Q: What does r2SCAN+D3(BJ) give for Bi2SSeTe in Pm?
A: The volume is 30.1 Å³/atom.

Q: What does GW (G0W0@r2SCAN) give for La2Cu2O2SeS in P4mm?
A: The quasiparticle weight at valence top is 0.74 and the quasiparticle weight at conduction bottom is 0.79.

Q: What does EAM (force field) give for Ti2CoAl5 in P4/mmm (remark: without LO-TO splitting)?
A: The highest zone-center phonon frequency is 313 cm-1.

Task: estimate the r2SCAN meta-GGA result for Cs4NaU3O12 in Im-3m.
Answer: computed whole band gap of the insulating spin 2.36 eV

Task: estimate the r2SCAN+U result for Rb3Cu2PdF9 in C2.
Answer: energy above hull 15 meV/atom and density 5.02 g/cm³

Q: What does r2SCAN+rVV10 give for Fm-3m ZrO2(111)/I-42d ZnSnSb2(101)?
A: The work of separation is 0.42 J/m², the shortest distance across is 2.06 Å and the interface dipole is -0.61 eV.

Task: estimate the r2SCAN meta-GGA result for Fe substituting for Zr (8-fold site) in Mn5Si3-type Zr5Si3 in P63/mcm (1 in 20).
Answer: lattice constant a 7.955 Å, lattice constant c 5.537 Å, mean distance from the doped site to its 8 nearest neighbours 2.757 Å and change in volume per atom -1.649 %

Task: estimate the r2SCAN meta-GGA result for NiAu2Ga2 in P2_1/m.
Answer: reflectance (450 nm) 60 %, reflectance (550 nm) 61 %, reflectance (633 nm) 64 % and reflectance (650 nm) 64 %

Q: What does r2SCAN meta-GGA give for LaBN2 in R-3m (-1.5% biaxial strain in the (10-10) plane) (remark: without LO-TO splitting)?
A: The highest zone-center phonon frequency is 1726 cm-1.

Q: What does HSE06 hybrid DFT give for MgMo2O6 in P21/c?
A: The electronic permittivity is 5.90, the lowest optical vibration at Γ is 127 cm⁻¹ and the highest vibration at Γ, with the longitudinal shift is 900 cm⁻¹.

Task: estimate the r2SCAN meta-GGA result for YMg4Zn2 in Cmmm.
Answer: electrons per atom (filled shells, Y 4d) 2.7, band centre from the Fermi level (filled shells, Y 4d) -1.59 eV, electrons per atom (filled shells, Zn 3d) 10 and band centre from the Fermi level (filled shells, Zn 3d) -7.35 eV

Q: What does r2SCAN+rVV10 give for Sr(111) on top of TaN-terminated Ta2N(11−21) (ε-Fe2N structure)?
A: The work of separation is 1.75 J/m², the contact angle is 0 degrees and the spacing is 2.71 Å.

Task: estimate the DFT (PBEsol) result for Sr2PdPt in R3m.
Answer: density of states within about 0.2 eV of the Fermi level 0.736 states/eV per atom, mean Fermi velocity 2.325 10⁵ m/s, shear modulus (Hill average) 11.00 GPa, Young's modulus (Hill average) 29.26 GPa, elastic constant C11 78.78 GPa and elastic constant C12 43.99 GPa

Task: estimate the r2SCAN with HSE06 band edges result for a missing bismuth atom (v_Bi) in Ag2BiSbSe4 in Imma (in the growth regime where the defect forms most readily).
Answer: formation energy with Fermi level in mid gap -0.52 eV

Task: estimate the r2SCAN meta-GGA result for NiCo4Ge2 in R-3m (-0.75% biaxial strain in the (0001) plane).
Answer: computed band gap 0.00 eV

Task: estimate the r2SCAN meta-GGA result for the (100) facet of LiMg3Co4Mn8S16 in P-4m2.
Answer: surface energy 0.66 J/m2

Task: estimate the r2SCAN meta-GGA result for a neutral missing nitrogen atom (v_N) (site 4 of 4) in In3N2As in Cm (36-atom supercell).
Answer: mean outward shift of the defect site's first shell of neighbours -0.047 Å and largest shift of a host atom 0.184 Å

Q: What does r2SCAN meta-GGA give for Rb2SnH4 in P21/m?
A: The energy above hull is 30 meV/atom, the cohesive energy is 2.17 eV/atom, the density is 3.07 g/cm³ and the formation energy with spin-orbit coupling is -0.157 eV/atom.

Task: estimate the BEEF-vdW result for HfZrTi2S4Se4 in C2/m.
Answer: density of states within about 0.4 eV of the Fermi level 0.354 states/eV per atom

Q: What does r2SCAN meta-GGA give for ordered GeTe0.5S0.5 in P2_1/m (for T = 300 K)?
A: The lattice thermal conductivity (a) is 1.3 W/(m K), the lattice thermal conductivity (b) is 1.7 W/(m K) and the lattice thermal conductivity (c) is 0.47 W/(m K).

Q: What does r2SCAN meta-GGA give for the (103) surface of La3Al4O7 in I4/mmm?
A: The work function is 2.17 eV.

Task: estimate the r2SCAN meta-GGA result for Zr2Ir12Si7 in P-3.
Answer: unscreened plasma energy of free electrons 1.26 eV, least unscreened plasma energy over polarisations 1.06 eV, lowest plasmon 23.38 eV, sunlight absorbed by an opaque piece 46 %, daylight through a 10 nm film 18 % and width of hyperbolic range 0.00 eV

Task: estimate the r2SCAN meta-GGA result for γ-calcium sulfate in P6_422 (for T = 600 K).
Answer: median speed (heat carriers) 3.4 km/s

Task: estimate the LDA+SOC result for RbScSe2 in P-3m1.
Answer: computed band gap 1.14 eV

Task: estimate the r2SCAN meta-GGA result for Sr2(BO3)Br in P-3m1.
Answer: volume 18.1 Å³/atom

Q: What does r2SCAN meta-GGA give for HfMo2 on ZnO(0001)?
A: The interface energy is -4.00 J/m².

Task: estimate the r2SCAN meta-GGA result for Ti3Nb2C4 in C2/m.
Answer: density 5.98 g/cm³, energy above competing phases 7 meV/atom, cohesive energy 7.24 eV/atom and states at Fermi level 0.31 per eV per atom

Task: estimate the r2SCAN+rVV10 result for KAuNpTe3 in Cmcm.
Answer: band centre from the valence band top (filled shells, Np 5f) -0.99 eV, electrons per atom (filled shells, Te 5s) 1.7, band centre from the valence band top (filled shells, Te 5s) -10.67 eV, electrons per atom (filled shells, Te 5p) 4.5 and band centre from the valence band top (filled shells, Te 5p) -2.10 eV

In the lab, Nb3Ge (Pm-3n) shows a plasma energy of 4 eV (film, far-infrared transmission).
Task: estimate the r2SCAN meta-GGA result for A15 niobium-germanium in Pm-3n.
Answer: plasma frequency 3.78 eV, rms Fermi velocity 2.58 ×10⁵ m/s, resistivity times mean free path 10.0 ×10⁻¹⁶ Ω m² and spin polarisation of current -30 %

Task: estimate the DFT (PBEsol) result for the (130) facet of LaIrIn2 in Cmcm.
Answer: work function 3.83 eV

Q: What does r2SCAN+U give for NiW3(PO4)6 in P1?
A: The elastic constant (C44) is 50.8 GPa, the elastic constant (C55) is 53.8 GPa, the elastic constant (C66) is 50.2 GPa, the elastic constant (C14) is 18.2 GPa, the elastic constant (C15) is 1.1 GPa and the elastic constant (C16) is -0.3 GPa.

Task: estimate the r2SCAN meta-GGA result for the (11-21) surface of ScRuSi in P-62m.
Answer: surface energy 2.06 J/m2